1. sodium silver tantalum oxide (Na₂AgTaO₄) [P2/c, no. 13]: r2SCAN V/N 12.7 Å³ per atom
2. hafnium titanium nitride (HfTi₂N₃) [I4/mmm, no. 139]: PET-OMAD-S (machine-learned potential) V/N 10.1 Å³ per atom
3. CaLu₂PbPo₂ [P3̄m1, no. 164]: PBEsol V/N 30.4 Å³ per atom
4. TiNbC2 [R-3m]: r2SCAN V/N 10.7 Å³ per atom
5. barium lutetium osmium oxide (Ba₂LuOsO₆) [Fm3̄m, no. 225]: r2SCAN V/N 14.4 Å³ per atom
6. calcium ruthenium rhodium boride (CaRuRh₂B₂) [Cmmm, no. 65]: r2SCAN V/N 13.0 Å³ per atom
7. magnesium palladium fluoride (MgPdF₄) [I4̄, no. 82]: r2SCAN V/N 13.5 Å³ per atom
8. rubidium thallium fluoride (Rb₃TlF₆) [I4/mmm, no. 139]: r2SCAN V/N 22.6 Å³ per atom; vs experiment: volume = 20.11 Å³/atom (diffraction)
9. Sb4SeS5 [P1]: r2SCAN+rVV10 V/N 27.1 Å³ per atom
10. CuPt-ordered Ga₀.₅Al₀.₅As, +3.6% strain applied along the [0001] axis: PET-OMAD-S (machine-learned potential) V/N 23.3 Å³ per atom
11. theta-TaN [P-6m2]: RPBE+SOC V/N 11.1 Å³ per atom; vs experiment: volume = 10.78 Å³/atom (diffraction)
12. rock-salt PbSe [Fm3̄m, no. 225], P = 2 GPa: PBEsol V/N 27.5 Å³ per atom; vs experiment: PbSe (Fm-3m) at ambient pressure: volume = 28.45 Å³/atom (120 K, diffraction)
13. intermetallic LaHoZn₂ [Fm3̄m, no. 225]: r2SCAN V/N 24.3 Å³ per atom
14. SrHCl [P4/nmm, no. 129]: r2SCAN V/N 19.6 Å³ per atom; vs experiment: volume = 19.50 Å³/atom (diffraction)
15. W₂O₂Cl₃F [Cm, no. 8]: r2SCAN+rVV10 V/N 18.2 Å³ per atom
16. RbFe2S3 [Cmcm]: PBE V/N 24.1 Å³ per atom; vs experiment: volume = 23.52 Å³/atom (diffraction)
17. silver protactinium selenide (AgPaSe₃) [Cmc2₁, no. 36]: r2SCAN+D4 V/N 24.9 Å³ per atom
18. CsGeICl2 [Cm]: r2SCAN+rVV10 V/N 35.5 Å³ per atom
19. intermetallic NbRe₂ [P3̄m1, no. 164]: LDA V/N 15.4 Å³ per atom
20. titanium rhenium carbide (Ti₂ReC) [I4mm, no. 107]: r2SCAN V/N 13.3 Å³ per atom
21. Nb₄Al₂CN [P3̄m1, no. 164]: PET-MAD-S 1.6 (machine-learned potential) V/N 14.3 Å³ per atom
22. tantalum vanadium molybdenum carbide (TaVMoC₂) [R3m, no. 160]: PET-OMat-S (machine-learned potential) V/N 11.6 Å³ per atom
23. zinc-blende CdSe, P = 3 GPa: PBEsol V/N 26.8 Å³ per atom; vs experiment: CdSe (P63mc) at ambient pressure: volume = 28.05 Å³/atom (diffraction)
24. BaAu₂S₈O₂₈ [P1̄, no. 2]: r2SCAN+rVV10 V/N 14.6 Å³ per atom
25. half-Heusler LiMgBi [F4̄3m, no. 216]: r2SCAN V/N 25.8 Å³ per atom
26. barium silicide (BaSi₃) [I4/mmm, no. 139]: r2SCAN V/N 22.3 Å³ per atom
27. potassium palladium phosphide (K₂PdP₂) [Cmcm, no. 63]: PBE V/N 27.2 Å³ per atom; vs experiment: volume = 26.05 Å³/atom (diffraction)
28. lanthanum nickel cobalt oxide (La₂NiCoO₆) [R3̄, no. 148]: r2SCAN+U V/N 11.4 Å³ per atom
29. FeOF [Pna2₁, no. 33]: r2SCAN+rVV10 V/N 10.5 Å³ per atom
30. LiNbO3 [Ama2]: r2SCAN V/N 24.9 Å³ per atom; vs experiment: LiNbO3 (R3c): volume = 10.55 Å³/atom (diffraction)
31. cesium magnesium fluoride (Cs₄Mg₃F₁₀) [I4/mmm, no. 139]: r2SCAN V/N 16.2 Å³ per atom; vs experiment: Cs4Mg3F10 (Cmce): volume = 17.97 Å³/atom (293 K, diffraction)
32. lead titanium oxide (PbTiO₃) [P4mm, no. 99], biaxially strained by +1% in the (001) plane: optB88-vdW V/N 12.9 Å³ per atom; vs experiment: unstrained PbTiO3 (P4mm): volume = 12.67 Å³/atom (158 K, diffraction)